Simulation summary

Crystal & Space group & System & Method & Remark & Result & experiment \\
\hline
TlIBr$_{2}$ & R$\bar{3}$m & - & DFT-HSE06 & - & theoretical direct band gap 2.64 eV; theoretical energy gap including spin-orbit interaction 2.09 eV; theoretical minimum direct band gap with spin-orbit coupling 2.58 eV & - \\
Pd$_{8}$ZnP$_{2}$ & C2/m & - & DFT-r2SCAN & - & palladium 4d density of states at the Fermi energy per eV per palladium atom 0.23; zinc 3d density of states at the Fermi energy per eV per zinc atom 0.007; phosphorus 3p density of states at the Fermi energy per eV per phosphorus atom 0.36 & - \\
La3RhSn & Pnma & wavelength: 633, thickness: 10 & DFT-r2SCAN & - & b* value 3; C* 4; solar absorption efficiency of a flat surface 49 %; visible light transmittance of a film 10 nm thick 30 %; hyperbolic window width ΔE 0.00 eV; ΔR between polarizations at 633 nm 9 points & - \\
Hf$_{2}$NbRu$_{5}$B$_{2}$ & P4/mbm & - & DFT-r2SCAN & - & D(E$_{F}$) with spin-orbit interaction 0.29 per eV per atom; cohesive energy including spin-orbit coupling 6.84 eV per atom & - \\
Sc$_{6}$NiPd$_{2}$Zn$_{3}$ & Cmmm & - & BEEF-vdW & - & density of states within about 0.4 eV of the Fermi energy 0.783 states/eV per atom; formation energy referenced to the P4/mmm phases of Sc$_{2}$PdZn and Sc$_{2}$NiZn 6.728 meV per atom & - \\
cubic perovskite SrFeO$_{3}$ & - & - & DFT-HSE06 & - & density of states within about 0.4 eV of the Fermi energy 0.078 states/eV per atom; spin polarisation near the Fermi level 98.74 %; largest single-site spin moment (m$_{max}$) 3.638 μ_B & ordered moment 2.96 μB (cubic perovskite, single crystal, for Fe, 2 K, single-crystal neutron diffraction) \\
SrGaTaO$_{5}$ & C2/c & -0.75% uniaxial strain along [010] & DFT-PBEsol & - & V/N 13.6 Å3/atom & - \\
Sr$_{2}$Ti$_{6}$O$_{13}$ & C2/m & - & r²SCAN+U & - & heat of formation -3.33 eV per atom & - \\
NaPbSmO$_{4}$ & P4$_{1}$22 & - & DFT-HSE06 & 4f levels left out & theoretical E$_{gap}$ 3.01 eV & - \\
ZrOTe & P4/nmm & substitutional nitrogen on the tellurium site & r²SCAN+rVV10 with HSE06 band edges & - & (1+/1−) charge transition level above the VBM 0.49 eV; (1+/1−) charge transition level below the CBM 0.80 eV & - \\
Pb7SnS8 & Fm-3m & - & DFT-r2SCAN & doubtful: the gap is so narrow that the bands may be inverted & harmonic average of the effective mass of holes over crystal directions 0.079 m₀ & - \\
YPd$_{5}$Al$_{4}$ & P4/mmm & +0.75% uniaxial strain along [100] & DFT-r2SCAN & - & c-axis length 15.96 Å; volumetric mass density 7.813 g/cm³; avg. NN distance r$_{NN}$ 2.668 Å; minimum first-shell distance around Pd 2.604 Å; d$_{max}$ from Pd to its first coordination shell 3.132 Å & - \\
TlCoVS$_{3}$ & P2$_{1}$/m & - & DFT-r2SCAN & - & mean Bader atomic volume of thallium 30.3 Å^3; mean Bader atomic volume of cobalt 11.5 Å^3; mean Bader atomic volume of vanadium 9.4 Å^3; mean Bader atomic volume of sulfur 24.1 Å^3 & - \\
KC$_{2}$N$_{3}$ & P2$_{1}$/c & - & DFT-r2SCAN & - & heat of formation -0.26 eV per atom & - \\
C$_{7}$H$_{10}$O$_{5}$ & P1 & at 2 GPa & HSE06+D3(BJ) & - & theoretical smallest direct gap 6.623 eV & - \\
65HfO$_{2}$·35ZrO$_{2}$ glass & - & - & r²SCAN+rVV10 & a learned potential made the glass & optical relative permittivity ε$_{opt}$ 4.51; zero-frequency dielectric constant 21.8 & - \\
Sr2ZnSi2O7 & P-421m & at 300 K & DFT-r2SCAN & - & third-order anharmonic force in classically sampled thermal configurations as a percent of the harmonic force 14; four-phonon scattering as a percentage of all scattering of heat-carrying phonons 10; tunnelling contribution as a percentage of thermal conductivity 16 & - \\
AgZr$_{3}$ & I4/mmm & - & DFT-r2SCAN & - & wavenumber of the lowest-lying optical phonon at the Brillouin zone centre (negative if imaginary) 69.49 1/cm & - \\
RbTl$_{2}$V$_{3}$F$_{12}$ & R$\bar{3}$m & - & r²SCAN+U & - & on-site magnetic moment m_V 1.51 μ_B & - \\
Ag$_{2}$InBS$_{4}$(102) & I$\bar{4}$ & S-terminated, with Ag$_{2}$InBS$_{2}$ beneath, from the bulk band edges & DFT-r2SCAN & - & surface ionization potential 5.88 eV & - \\
Cu$_{4}$Se$_{5}$S & Pmmn & - & DFT-r2SCAN & - & magnetic moment 0.00 μB/atom & - \\
Hf4CoAuP2 & Pm & - & DFT-r2SCAN & - & density of states at the Fermi level 0.38 per eV per atom & - \\
Ti$_{4}$RuBi$_{2}$ & I4/mcm & - & DFT-r2SCAN & - & average net Bader charge per Ti atom 1.16 e; average net Bader charge per Ru atom -2.12 e; average net Bader charge per Bi atom -1.26 e & - \\
Ta3Pt & Pm-3n & - & MACE-MPA-0 (machine-learned potential) & - & heat of formation -0.45 eV per atom & - \\
ScV$_{x}$P$_{1-x}$O$_{4}$ (x = 0.5) & I4$_{1}$/amd & random-alloy phase & DFT-r2SCAN & - & average first-neighbour V–O interatomic distance 1.70 Å; average first-neighbour P–O interatomic distance 1.54 Å & - \\
LaAg$_{2}$Al$_{2}$ & I4/mmm & -1.5% biaxial strain in the (110) plane & r²SCAN+SOC & - & density of states within about 0.2 eV of the Fermi energy 0.531 states/eV per atom; total energy per atom referenced to zero strain 3.342 meV per atom; average in-plane normal stress (+ tensile, − compressive) -1.711 GPa & - \\
tetragonal YNbO$_{4}$ & I4$_{1}$/a & +2% biaxial strain in the (001) plane, other dimensions held & DFT-PBEsol & - & median energy of optical transitions 7.748 eV; total energy per atom referenced to zero strain 10.21 meV per atom; average in-plane normal stress (+ tensile, − compressive) 6.836 GPa & - \\
Na$_{2}$PuGeTe$_{4}$ & P2/m & - & r²SCAN+rVV10 & - & electron DOS mass m$_{de}$ 7.9 m₀; N$_{C}$ (300 K) 5.6e+20 cm^-3; energy distance to the next-lowest conduction band with the same spin orientation 0.00 eV; hole eff. mass 0.59 m₀; density of states effective mass of holes 0.68 m₀; 300 K effective density of valence-band states N$_{V}$ 1.4e+19 cm^-3 & - \\
FeAu$_{7}$ & Fm$\bar{3}$m & - & DFT-r2SCAN & - & V/N 17.1 Å3/atom & - \\
TlAgSeCl6 & P312 & - & r²SCAN+rVV10 & - & E(VB) − E(VB−1) 0.20 eV & - \\
kotulskite (PdTe) & P6$_{3}$/mmc & - & DFT-r2SCAN & - & T$_{c}$ (μ* = 0.10) 5.1 K; T$_{c}$ (μ* = 0.16) 3.0 K & - \\
BaMn$_{2}$O(PO$_{4}$)$_{2}$ & C2 & at 600 K & r²SCAN+U & - & median group velocity v$_{g}$ of the heat carriers in the most thermally resistive direction 1.4 km/s; median relaxation time of heat-carrying phonons along the lowest-κ direction 2.8 ps & - \\